DFT results

BaBeF4 (Pnma) was studied in GW (G0W0@r²SCAN), where its computed bandgap energy equals 12.40 eV.
Within r2SCAN, Ruddlesden–Popper Na2Gd2Ti3O10 is found to have an E_form of -3.21 eV per atom.
Within VASP (PBEsol with hybrid band edges), SnS grown in a hydrogen ambient (10^−2 bar, 550 °C, anion share 1) with Na at a doping level of 10^18 cm⁻³ and given a post-growth anneal at 250 °C (remark: hydrogen from H2 or its compound with the anion, whichever gives it the lower chemical potential) is found to have a log10 of the hole concentration in cm⁻³ of 19.46, a log10 of the compensating charge density in e/cm³ of 13.02 and a dopant supersaturation of -0.574 eV.
Within PBE, NiAs-type VP (P63/mmc) is found to have an E_form of -0.83 eV per atom. Experiment gives it a formation enthalpy of -255.2 kJ/mol (298 K, relative to red phosphorus).
rocksalt LaTe (Fm-3m, No. 225) (-4.5% (111) biaxial strain) was studied in PBEsol, where its average volume per atom equals 31.9 Å3/atom. In the lab, unstrained LaTe (Fm-3m) shows a volume of 33.22 Å³/atom (diffraction).
Within r2SCAN, Y2NiIr (Fm-3m, No. 225) is found to have a total magnetic moment per atom of 0.00 μB per atom.
Within GW (G0W0@r²SCAN), 2H-PbI2 (start: r²SCAN) is found to have a computed bandgap energy of 3.49 eV. As measured, it has a band gap of 2.32 eV (hexagonal, 298 K).
Within PBEsol, CaF2-type PtGa2 is found to have a bulk modulus of 129 GPa.
CsSn (I41/a) was studied in r2SCAN, where its volumetric mass density equals 3.80 g/cm^3, its energy relative to competing phases equals 60 meV atom⁻¹ and its cohesive energy (E_coh) equals 2.33 eV per atom.
AuAlSe2 (Ibam) was studied in r2SCAN, where its average volume per atom equals 25.4 Å3/atom.
Within r²SCAN+D4, N2IO6Br (P1, No. 1) is found to have a volumetric mass density of 3.10 g/cm^3 and an energy relative to competing phases of 49 meV atom⁻¹.
Within r2SCAN, Zn2GaSbN4 (Pc, No. 7) is found to have an E_form of -0.17 eV per atom.
CaNi4B4 (P42/nmc, No. 137) was studied in PBE, where its total magnetic moment per atom equals 0.00 μB per atom.
Within PBEsol, AlB2-type VB2 (P6/mmm, No. 191) is found to have an electrical resistivity at 300 K of 7.6 uOhm cm. Measurements on VB2 (P6/mmm) find a resistivity of 13 μΩ cm (295 K, handbook value).
K (Im-3m) (at 3 GPa) was studied in PBE+D3(BJ), where its average volume per atom equals 47.7 Å3/atom. In experiments on K (Im-3m) at ambient pressure, the volume is 71.77 Å³/atom (66 K, diffraction).
A 2D sheet of 1T-HfSe2 (P-3m1, No. 164) (4 ML) was studied in PET-OMat-S+D3(BJ) (machine-learned potential), where its energy of cleavage equals 0.45 J/m^2.
I6BrCl (P1, No. 1) was studied in r²SCAN+D4, where its E_form equals -0.06 eV per atom.
MoS2 with 15% WS2, doped with 10^17.85 cm⁻³ P, grown at 650 °C with anion share 0.7 was studied in VASP (PBEsol with hybrid band edges) (remark: in holes, at the solubility limit), where its doping limit in cm⁻³ (log10) equals 15.73.
Within r²SCAN+rVV10, RbNbS3 (Cmc21, No. 36) is found to have an E_form of -1.29 eV per atom.
Within r²SCAN+rVV10, Cs3Na3As2 (R-3m, No. 166) is found to have a volumetric mass density of 3.24 g/cm^3, an energy relative to competing phases of 39 meV atom⁻¹ and a cohesive energy (E_coh) of 1.95 eV per atom.
Within PBE+D3(BJ), a 2D sheet of In2SeS (R3m, No. 160) (1 ML) is found to have an energy of cleavage of 0.30 J/m^2.
Within HSE06, BaC2 (R-3m, No. 166) (spin-restricted) is found to have an E_form of 0.04 eV per atom. When BaC2 (I4/mmm) is measured, the formation enthalpy is -74.057 kJ/mol (298 K).
Within PBE, SrNbO3 (Pnma, No. 62) is found to have an E_form of -2.83 eV per atom.
MoOsB (Pnma, No. 62) was studied in r2SCAN, where its modulus of elasticity in shear equals 99 GPa and its Young's modulus E equals 271 GPa.
Within r²SCAN+U, RuVO4 (I41md, No. 109) is found to have a largest atom-resolved magnetic moment of 0.97 μB, a saturation magnetization of 0.20 T, an abs((N_↑ − N_↓)/(N_↑ + N_↓)) at EF of 46 % and a magnetic energy difference ΔE = E_other − EFM (lowest-energy other order) of -44 meV per magnetic atom.
Within PBE, rocksalt HfC (Fm-3m, No. 225) is found to have a volumetric mass density of 12.58 g/cm^3, a cohesive energy (E_coh) of 8.06 eV per atom and a DOS at the Fermi level of 0.14 per eV per atom. Measurements on it find a density of 12.76 g/cm³ (fcc) and a cohesive energy of 380 kcal/mol.
fcc Ca (Fm-3m) (-3% biaxial strain in the (001) plane) was studied in PBEsol, where its basal-plane ρλ equals 12.09 10⁻¹⁶ Ω m², its out-of-plane (c-axis) ρλ product equals 12.46 10⁻¹⁶ Ω m², its strain energy per atom equals 4.954 meV atom⁻¹ and its direction-averaged in-plane stress σip (positive for tension) equals -0.709 GPa.
Na2Mn2Cl7 (C2/m, No. 12) was studied in r²SCANh, where its E_form equals -1.69 eV per atom.
Within PET-OMAD-S (machine-learned potential), GaAl2N3 (I-4m2, No. 119) (remark: without LO-TO splitting) is found to have a maximum zone-center phonon frequency (no LO-TO splitting) of 759 cm⁻¹.
Within PBEsol, of the electrons alone, at long wavelengths, Na3BO3 (P21/c, No. 14) is found to have a refractive index n of 1.584 and a birefringence magnitude of 0.083.
BaPbCu2F8 (I422, No. 97) was studied in r2SCAN, where its total magnetic moment per atom equals 0.00 μB per atom.
Within r²SCAN, for the best-conducting or the mean polarisation, Mg2HfRu2 (I4/mmm) (remark: above a zero of ε1 at 2.38 eV that is too damped to count) is found to have a first plasmon energy Ep (best-conducting or mean polarisation) of 12.44 eV.